Cs2LuYSi2S8 (No. 1) by an estimate of Ce³⁺'s light (PBEsol ΔSCF and a learned potential's force constants, scaled to measurement) → estimated Eem (Ce³⁺, 5d→4f) 2.63 eV
CaMgPO3N (No. 62) by an estimate of Ce³⁺'s light (PBEsol ΔSCF and a learned potential's force constants, scaled to measurement) → estimated Eem (Ce³⁺, 5d→4f) 3.28 eV
KGd(CO3)2 (No. 15) by an estimate of Ce³⁺'s light (PBEsol ΔSCF and a learned potential's force constants, scaled to measurement) → estimated Eem (Ce³⁺, 5d→4f) 3.12 eV
Lu2SCl4 (No. 15) by an estimate of Ce³⁺'s light (r2SCAN+U ΔSCF and a learned potential's force constants, scaled to measurement) → estimated Eem (Ce³⁺, 5d→4f) 3.03 eV